First-principles data

optB86b-vdW gives orthorhombic Na2Ga2GeS6 in Fdd2 a formation energy of -0.85 eV/atom.

r2SCAN+rVV10 gives GaTe in R-3m (at 600 K) a median speed (heat carriers along the worst direction) of 1.1 km/s and a median lifetime (heat carriers along the worst direction) of 46 ps.

HSE06 gives hexagonal BaFBr in P-6m2 (in the unit cell of BaFI) a calculated band gap of 5.52 eV. Experimentally, unstrained BaFBr (P4/nmm) has an optical gap of 7.6 eV (excitation spectrum threshold).

r²SCAN gives NaSr3TaO6 in R-3c (at 600 K) a lattice thermal conductivity (a) of 2.1 W/(m K), a lattice thermal conductivity (b) of 2.1 W/(m K) and a lattice thermal conductivity (c) of 2.4 W/(m K).

r²SCAN predicts that orthorhombic AgInSnS4 in Imma has a hole mass (along a) of 0.52 m_e, a hole mass (along c) of 1.3 m_e and a hole mass (along b) of 1.6 m_e.

r2SCAN+rVV10 gives monoclinic Cs2TeS3 in P21/c a volume of 36.3 Å³/atom.

HSE06 predicts that the (102) face of tetragonal SrAgTeF in P4/nmm (AgF termination above Te, from the bulk band edges) has a surface electron affinity of 2.41 eV.

r²SCAN gives Tl2HfF6 in C2/m a density of 6.69 g/cm³, an energy above competing phases of 27 meV/atom and a cohesive energy of 4.90 eV/atom.